Computed values

compound, space group, case, functional, remark, result, experiment
SrRu4Sn6, I-42m, -, r2SCAN, -, mean interband ε2 from 800 to 2500 nm 17, -
Ag3Sc(PO4)2, C2/m, -, r2SCAN, -, volume 12.6 Å³ per atom, -
URb₂O₄, No. 139, -, HSE06, -, formation energy -2.76 eV per atom, "formation enthalpy -452 kcal/mol (298 K, solution-reaction calorimetry)"
Ta₃O₈, No. 51, +1.5% axial strain in the [010] direction, HSE06, -, volume 13.5 Å³ per atom, unstrained Ta3O8 (Pmma): volume 13.02 Å³/atom (diffraction)
AgYBaSe₃, No. 11, -, HSE06, -, calculated band gap 1.70 eV, -
AgBaTeF, No. 129, Te vacancy, DD-RSH-CAM, -, transition level above valence band (+2/+1) 0.84 eV; transition level below conduction band (+2/+1) 2.27 eV; transition level above valence band (+1/0) 0.85 eV; transition level below conduction band (+1/0) 2.26 eV; transition level above valence band (0/-1) 2.60 eV; transition level below conduction band (0/-1) 0.51 eV, -
SnPbCd₂K₄, No. 38, -, r2SCAN, -, electron effective mass 0.51 electron masses, -
Mg2Pd21P6, Fm-3m, -, r2SCAN, -, nearest neighbours (Pd–P) 2.34 Å; nearest neighbours (Pd–Pd) 2.65 Å; nearest neighbours (Mg–Pd) 2.76 Å, -
Bi₂Pd₄Zr₃Sb₂, No. 121, -, r2SCAN, -, bulk over shear modulus 2.52; longitudinal sound speed 4.31 km/s; transverse sound speed 2.20 km/s; mean sound speed 2.46 km/s; Debye temperature 256 K; minimum lattice thermal conductivity 0.59 W/(m K), -
Ga2AlBP4, Amm2, "-4.5% uniaxial strain along [010], other dimensions held", r²SCAN+D4, -, lowest optical phonon at the zone centre (negative if imaginary) 81.42 cm⁻¹, -
eta-Ti₃N₂, No. 166, at 15 GPa, r2SCAN, without LO-TO splitting, highest zone-center phonon 602 cm⁻¹, -
Sc₂CaO₄, No. 63, -, r²SCAN with spin–orbit coupling, -, r2SCAN gap with the coupling 3.31 eV, -